DFT results

- HfNa2F6 (space group P-62m): r2SCAN (remark: doubtful: two programs disagree under PBEsol) hole mass (harmonic mean over directions) 5.406 m_e
- CdUO4 (space group R-3m), ε_biax = +4.5% in the (0001) plane, all other strains zero: r²SCAN+SOC hole mass (harmonic mean over directions) 2.092 m_e, energy relative to the unstrained cell 53.44 meV/atom, mean in-plane stress, positive in tension 13.20 GPa
- Zr2N2O (space group I4/mmm): HSE06 (remark: doubtful) hole mass (harmonic mean over directions) 0.713 m_e
- PbHgSe2 (space group Pmc2_1): mBJ hole mass (harmonic mean over directions) 0.692 m_e
- AuBaSeF (space group P4/nmm), same cell size and shape as BaAgSeF: r2SCAN hole mass (harmonic mean over directions) 0.609 m_e
- hollandite-type MnO2: r2SCAN (remark: not the ground state) hole mass (harmonic mean over directions) 3.173 m_e, largest spin moment on one atom 2.879 μB; vs expt.: MnO2 (P42/mnm): ordered moment = 2.34 μB (for Mn)
- Au2SiSe3 (space group Cc): LDA hole mass (harmonic mean over directions) 0.524 m_e
- CsRbPtC2 (space group P3m1): r²SCAN+rVV10 (remark: doubtful) hole mass (harmonic mean over directions) 0.362 m_e